compound  space group  method  mean atomic volume [Å^3/atom]  lab value
InRhRuTi  F-43m  LDA  14.8  -
C₃H₁₀CuO₈  P-1  r2SCAN+rVV10  8.2  volume = 8.66 Å³/atom (293 K, diffraction)
V₆MgO₁₅  Cm  r2SCAN+U  12.2  -
Zn₂K₂O₃  C2/m  r2SCAN  15.0  -